Formula, Space group, Case, Functional, Cell volume per atom [Å^3/atom], lab value
Li3Sb, Fm-3m, +1.6% uniaxial strain along [110], PBEsol+D3, 16.7, unstrained Li3Sb (Fm-3m): volume = 17.75 Å³/atom (diffraction)
As2SeS, P1, -, rev-vdW-DF2, 24.1, -
RhSr2NaO6, "P2_1/c, monoclinic", -, PBEsol, 13.2, -
Mo2SrAs2, "I4/mmm, tetragonal", -, r2SCAN, 21.1, -
SnNiGd2O6, "P2_1/c, monoclinic", -, r2SCAN, 12.1, -
W2AgK3O8, "C2/c, monoclinic", -, r2SCAN, 17.2, -
ScBaRbH6, "P-6, hexagonal", -, r²SCAN+rVV10, 13.8, -
SnCdI3Br, "Cm, monoclinic", -, rev-vdW-DF2, 36.9, -